DFT results

| Compound | Space group | Case | expt. | Functional | Result |
|---|---|---|---|---|---|
| Ba4Se3S | Pm-3m, #221 | - | - | DFT (PBEsol) | mean electronic relative permittivity 5.391; mean linear thermal expansion coefficient at 300 K 14.07 10⁻⁶/K; mean Grüneisen parameter at 300 K 1.499; heat capacity at constant pressure at 300 K 198.72 J/(mol K); entropy at 298.15 K 353.60 J/(mol K); long-wavelength refractive index (mean over directions) 2.322 |
| Heusler LiIrGa2 | - | - | - | DFT (LDA) | lowest optical phonon at the zone centre (negative if imaginary) 155.1 cm⁻¹; mean linear thermal expansion coefficient at 300 K 12.22 10⁻⁶/K; mean Grüneisen parameter at 300 K 1.920; heat capacity at constant pressure at 300 K 93.76 J/(mol K); entropy at 298.15 K 130.60 J/(mol K) |
| NaBiTi2O6 (NBT) | P1, #1 | - | - | a learned potential, harmonic, on a structure that the potential relaxed and DFT didn't | ratio of the lowest phonon gap's upper edge to its lower (1 if there is no gap) by a learned potential 1.01; zero-point energy by a learned potential 62.5 meV per atom; vibrational entropy at 298 K by a learned potential 215 J/(mol K) |
| NiAs-type titanium monoarsenide (TiAs) | - | - | - | DFT (PBEsol) | lowest optical phonon at the zone centre (negative if imaginary) 189.8 cm⁻¹; mean linear thermal expansion coefficient at 300 K 8.031 10⁻⁶/K; thermal expansion coefficient across the c axis at 300 K 5.576 10⁻⁶/K; thermal expansion coefficient along the c axis at 300 K 12.94 10⁻⁶/K; mean Grüneisen parameter at 300 K 1.316; heat capacity at constant pressure at 300 K 47.38 J/(mol K) |
| LaNiO3 | R-3c, #167 | double counting: following, kelvin: 600 | LaNiO3 (R-3c): band gap 0 eV (a metal, no gap), Sommerfeld coefficient 11.7 mJ/(mol K²) (on a single crystal) | PBEsol+DMFT at 600 K, paramagnetic | paramagnet's gap by DMFT 0.0 eV; mass enhancement by DMFT 2.9; electronic heat capacity coefficient γ by DMFT, per formula unit 11.8 mJ/(mol K²); paramagnet's largest lasting local moment along one axis by DMFT 0.6 μB; largest instantaneous local moment along one axis by DMFT 1.38 μB |
| zinc-blende aluminium antimonide (AlSb) | - | pressurized to 4 GPa | AlSb (F-43m) at ambient pressure: Grüneisen parameter 0.6 (high-temperature value, thermal expansion), heat capacity 47 J/(mol K) (298 K), standard entropy 15.36 cal/(mol K) (298 K) | DFT (PBEsol) | mean Grüneisen parameter at 300 K 0.114; heat capacity at constant pressure at 300 K 44.90 J/(mol K); entropy at 298.15 K 65.78 J/(mol K) |
| Li2PtGa | F-43m | - | - | PET-OMAD-S (machine-learned potential) | lowest optical phonon at the zone centre (negative if imaginary) 153.6 cm⁻¹; mean linear thermal expansion coefficient at 300 K 16.64 10⁻⁶/K; mean Grüneisen parameter at 300 K 1.609; heat capacity at constant pressure at 300 K 89.36 J/(mol K); entropy at 298.15 K 114.24 J/(mol K) |
| LiFeAs | P4/nmm | double counting: fixed, kelvin: 600 | LiFeAs (P4/nmm): Sommerfeld coefficient 9.99 mJ/(mol K²) (above the critical temperature, by relaxation calorimetry, on a single crystal) | PBEsol+DMFT at 600 K with a fixed double counting, paramagnetic | paramagnet's gap by DMFT 0.0 eV; mass enhancement by DMFT 2.9; electronic heat capacity coefficient γ by DMFT, per formula unit 13.4 mJ/(mol K²); paramagnet's largest lasting local moment along one axis by DMFT 1.3 μB; largest instantaneous local moment along one axis by DMFT 2.15 μB |
| BaCu2AcO5 | P4/mmm, #123 | temperature: 300 | - | PET-MAD, anharmonic (SCPH), at 300 K, on a structure that the potential relaxed and DFT didn't | volume at 300 K by SCPH in a learned potential 13.98 Å³ per atom; vibrational entropy at 300 K by SCPH in a learned potential 234.0 J/(mol K) |
| PtPb2 | Pa-3 | - | - | a learned potential, harmonic, at constant volume, on a structure that the potential relaxed and DFT didn't | harmonic heat capacity at 298 K by a learned potential 73.5 J/(mol K) |
| ScTiRu2 | P4/mmm | - | - | DFT (PBEsol) | mean linear thermal expansion coefficient at 300 K 7.874 10⁻⁶/K; mean Grüneisen parameter at 300 K 1.778; heat capacity at constant pressure at 300 K 94.36 J/(mol K); entropy at 298.15 K 114.08 J/(mol K) |
| CuAu-ordered InGaP2 | P-4m2 | - | - | PET-OMAD-S (machine-learned potential) | mean linear thermal expansion coefficient at 300 K 4.675 10⁻⁶/K; mean Grüneisen parameter at 300 K 0.606; heat capacity at constant pressure at 300 K 89.68 J/(mol K); entropy at 298.15 K 120.52 J/(mol K) |
| cubic caesium germanium iodide (CsGeI3) | Pm-3m, #221 | temperature: 300 | - | self-consistent phonons (a learned potential corrected by PBEsol, on DFT's structure as the potential relaxed it when warm) | vibrational entropy at 300 K by SCPH in a potential corrected to PBEsol 293.5 J/(mol K); temperature from which it is stable by SCPH in a potential corrected to PBEsol 180 K |
| NiCoO2 | R-3m, #166 | - | - | a learned potential, harmonic, at constant volume, on a structure that the potential relaxed and DFT didn't | harmonic heat capacity at 298 K by a learned potential 82.0 J/(mol K) |
| BaNb2O6 (barium metaniobate) | P-3, #147 | - | - | PBEsol, quasi-harmonic to first order, at constant pressure, with the electrons' part, if any | heat capacity at constant pressure at 300 K by PBEsol 173.7 J/(mol K) |
| TlYS2 | R-3m, #166 | - | - | DFT (PBEsol) | lowest optical phonon at the zone centre (negative if imaginary) 51.20 cm⁻¹; mean linear thermal expansion coefficient at 300 K 16.98 10⁻⁶/K; thermal expansion coefficient across the c axis at 300 K 12.54 10⁻⁶/K; thermal expansion coefficient along the c axis at 300 K 25.86 10⁻⁶/K; mean Grüneisen parameter at 300 K 1.675; heat capacity at constant pressure at 300 K 96.80 J/(mol K) |
| epsilon-indium sulphide (In2S3) | - | - | In2S3 (I41/amd): standard entropy 163.6 J/(mol K) (298.15 K, evaluated compilation); In2S3 (beta, I41/amd): highest zone-centre phonon 368 cm⁻¹ (300 K, Raman) | PBEsol, harmonic | vibrational entropy at 298 K by PBEsol 163.5 J/(mol K); lowest phonon among the waves that double the cell (negative if imaginary) by PBEsol 50 cm⁻¹; highest phonon at Γ without the LO shift by PBEsol 333 cm⁻¹; mean phonon frequency by PBEsol 185 cm⁻¹; zero-point energy by PBEsol 34.4 meV per atom; ratio of the lowest phonon gap's upper edge to its lower (1 if there is no gap) by PBEsol 1 |
| Na3Mg2Cd4P5 | R-3m, #166 | - | - | PBEsol, harmonic | ratio of the lowest phonon gap's upper edge to its lower (1 if there is no gap) by PBEsol 1; zero-point energy by PBEsol 30.8 meV per atom; vibrational entropy at 298 K by PBEsol 517 J/(mol K) |
| fcc palladium (Pd) | - | - | linear thermal expansion coefficient 11.6 10⁻⁶/K (fcc, 293 to 373 K), Grüneisen parameter 2.18 (fcc), heat capacity 25.98 J/(mol K) (298.15 K), standard entropy 37.6 J/(mol K) (298.15 K, evaluated compilation) | DFT (PBEsol) | mean linear thermal expansion coefficient at 300 K 10.29 10⁻⁶/K; mean Grüneisen parameter at 300 K 2.208; heat capacity at constant pressure at 300 K 25.60 J/(mol K); entropy at 298.15 K 35.87 J/(mol K) |
| ErCo3Si2 | Imma | - | - | r2SCAN, quasi-harmonic to first order, at constant pressure, with the electrons' part, if any | heat capacity at constant pressure at 300 K by r2SCAN 133.2 J/(mol K) |
| CuZnTlP4 | I-4m2, #119 | element: Tl | - | a learned potential, harmonic, at constant volume, on a structure that the potential relaxed and DFT didn't | harmonic heat capacity at 298 K by a learned potential 155.4 J/(mol K) |
| Na5LiAl2F12 | R3, #146 | - | - | a learned potential, harmonic, on a structure that the potential relaxed and DFT didn't | ratio of the lowest phonon gap's upper edge to its lower (1 if there is no gap) by a learned potential 1.17; zero-point energy by a learned potential 55.4 meV per atom; vibrational entropy at 298 K by a learned potential 460 J/(mol K) |
| rock-salt silver(I) chloride (AgCl) | - | - | linear thermal expansion coefficient 29.8 10⁻⁶/K, Grüneisen parameter 2.12 (derived from expansion, compressibility and heat capacity), heat capacity 51 J/(mol K) (273 K), standard entropy 96.2 J/(mol K) (chlorargyrite, 298.15 K) | DFT (PBEsol) | mean linear thermal expansion coefficient at 300 K 26.59 10⁻⁶/K; mean Grüneisen parameter at 300 K 2.279; heat capacity at constant pressure at 300 K 51.34 J/(mol K); entropy at 298.15 K 94.86 J/(mol K) |
| ScNbOs2 | Fm-3m, #225 | - | - | PBEsol, harmonic | ratio of the lowest phonon gap's upper edge to its lower (1 if there is no gap) by PBEsol 1.22; zero-point energy by PBEsol 35.5 meV per atom; vibrational entropy at 298 K by PBEsol 119.2 J/(mol K) |
| In3NAs2 | I-4m2 | - | - | PET-OMAD-S (machine-learned potential) | lowest optical phonon at the zone centre (negative if imaginary) 42.29 cm⁻¹; mean linear thermal expansion coefficient at 300 K 6.649 10⁻⁶/K; mean Grüneisen parameter at 300 K 0.869; heat capacity at constant pressure at 300 K 138.12 J/(mol K); entropy at 298.15 K 207.48 J/(mol K) |
| B20 CoSi | P213 | - | heat capacity 44.335 J/(mol K) (298.15 K) | PBEsol, quasi-harmonic to first order, at constant pressure, with the electrons' part, if any | heat capacity at constant pressure at 300 K by PBEsol 43.4 J/(mol K) |
| CsAl2OF5 | I-4m2, #119 | temperature: 300 | - | PET-MAD, anharmonic (SCPH), at 300 K, on a structure that the potential relaxed and DFT didn't | volume at 300 K by SCPH in a learned potential 13.31 Å³ per atom; vibrational entropy at 300 K by SCPH in a learned potential 185.4 J/(mol K) |
| CaWO4 | I41/a | - | linear thermal expansion coefficient 14.1 10⁻⁶/K (scheelite, polycrystal, 298 to 1123 K, dilatometry), Grüneisen parameter 1.177 (tetragonal, 293 K, Hill average of measured adiabatic single-crystal elastic constants), heat capacity 27.9 cal/(mol K) (292 to 322 K, mean over range), standard entropy 126 J/(mol K) (tetragonal) | DFT (PBEsol) | lowest optical phonon at the zone centre (negative if imaginary) 72.86 cm⁻¹; mean linear thermal expansion coefficient at 300 K 10.54 10⁻⁶/K; mean Grüneisen parameter at 300 K 1.050; heat capacity at constant pressure at 300 K 114.60 J/(mol K); entropy at 298.15 K 129.96 J/(mol K) |
| rock-salt lead sulphide (PbS) | - | - | linear thermal expansion coefficient 20.3 10⁻⁶/K (cubic), Grüneisen parameter 2 (NaCl type), heat capacity 49.6 J/(mol K) (galena, 273 K), standard entropy 91 J/(mol K) (cubic) | DFT (PBEsol) | mean linear thermal expansion coefficient at 300 K 19.95 10⁻⁶/K; mean Grüneisen parameter at 300 K 2.303; heat capacity at constant pressure at 300 K 50.34 J/(mol K); entropy at 298.15 K 89.60 J/(mol K) |
| body-centered cubic niobium metal (Nb) | - | - | linear thermal expansion coefficient 7.1 10⁻⁶/K (bcc, 291 to 373 K), Grüneisen parameter 1.68 (at normal volume (V/V0 = 1)), heat capacity 24.9 J/(mol K), standard entropy 36.54 J/(mol K) (298 K) | DFT (PBEsol) | mean linear thermal expansion coefficient at 300 K 7.143 10⁻⁶/K; mean Grüneisen parameter at 300 K 1.663; heat capacity at constant pressure at 300 K 25.06 J/(mol K); entropy at 298.15 K 35.55 J/(mol K) |
| SrCu2Si2 | I4/mmm, #139 | - | - | DFT (PBEsol) | lowest optical phonon at the zone centre (negative if imaginary) 91.39 cm⁻¹; mean linear thermal expansion coefficient at 300 K 13.47 10⁻⁶/K; mean Grüneisen parameter at 300 K 1.672; heat capacity at constant pressure at 300 K 118.40 J/(mol K); entropy at 298.15 K 154.45 J/(mol K) |
| SnIr2Se2S | Pm, #6 | element: Sn | - | a learned potential, harmonic, at constant volume, on a structure that the potential relaxed and DFT didn't | harmonic heat capacity at 298 K by a learned potential 138.0 J/(mol K) |